Simulation summary

| crystal | space group | experimental value | method | result |
|---|---|---|---|---|
| ZnSe | - | linear thermal expansion coefficient 7.6 10⁻⁶/K (300 K), Grüneisen parameter 0.75 (high-temperature value, thermal expansion), heat capacity 49 J/(mol K) (300 K), standard entropy 16.8 cal/(mol K) (298 K) | GGA-PBEsol | average linear thermal expansion coefficient at 300 K 7.376 ppm/K; Grüneisen constant γ at 300 K 0.828; heat capacity at constant pressure (300 K) 47.54 J/(mol K); entropy at 298.15 K 72.28 J/(mol K) |
| Hf3TiN4 | Pm-3m, cubic | - | GGA-PBEsol | average linear thermal expansion coefficient at 300 K 6.203 ppm/K; Grüneisen constant γ at 300 K 1.813; heat capacity at constant pressure (300 K) 158.96 J/(mol K); entropy at 298.15 K 165.20 J/(mol K) |
| AlB2-type MgB2 | P6/mmm, hexagonal | linear thermal expansion coefficient 8.3 10⁻⁶/K (298 K, approximate value), heat capacity 11.43 cal/(mol K) (293 K), standard entropy 8.6 cal/(mol K) (298 K) | GGA-PBEsol | average linear thermal expansion coefficient at 300 K 8.231 ppm/K; Grüneisen constant γ at 300 K 1.291; heat capacity at constant pressure (300 K) 49.26 J/(mol K); entropy at 298.15 K 34.23 J/(mol K) |
| rock-salt TaC | Fm-3m | linear thermal expansion coefficient 6.249 10⁻⁶/K (polycrystal, 100% dense, 296 to 1273 K, optical telescope dilatometry), heat capacity 36.4 J/(mol K), standard entropy 10.1 cal/(mol K) (298 K) | GGA-PBEsol | average linear thermal expansion coefficient at 300 K 5.333 ppm/K; Grüneisen constant γ at 300 K 1.978; heat capacity at constant pressure (300 K) 37.30 J/(mol K); entropy at 298.15 K 41.46 J/(mol K) |
| B2 YIr | Pm-3m, cubic | - | PET-OMAD-S (machine-learned potential) | average linear thermal expansion coefficient at 300 K 8.862 ppm/K; Grüneisen constant γ at 300 K 1.728; heat capacity at constant pressure (300 K) 48.80 J/(mol K); entropy at 298.15 K 78.34 J/(mol K) |
| Nb4Fe4SbAs3 | P-43m, cubic | - | GGA-PBEsol | average linear thermal expansion coefficient at 300 K 6.515 ppm/K; Grüneisen constant γ at 300 K 1.620; heat capacity at constant pressure (300 K) 273.2 J/(mol K); entropy at 298.15 K 310.4 J/(mol K); refractive index difference n_e − n_o 0.000 |
| SrCaTe2 | P4/mmm | - | PET-OMAD-S (machine-learned potential) | average linear thermal expansion coefficient at 300 K 13.23 ppm/K; Grüneisen constant γ at 300 K 1.264; heat capacity at constant pressure (300 K) 98.80 J/(mol K); entropy at 298.15 K 174.52 J/(mol K) |
| fluorite CdF2 | - | linear thermal expansion coefficient 22 10⁻⁶/K (fluorite, single crystal, 295 K), Grüneisen parameter 2.45, heat capacity 66.99 J/(mol K) (fluorite, 295 K), standard entropy 77.4 J/(mol K) (single crystal, 298 K) | PET-OMAD-S (machine-learned potential) | average linear thermal expansion coefficient at 300 K 17.97 ppm/K; Grüneisen constant γ at 300 K 2.003; heat capacity at constant pressure (300 K) 69.72 J/(mol K); entropy at 298.15 K 84.78 J/(mol K) |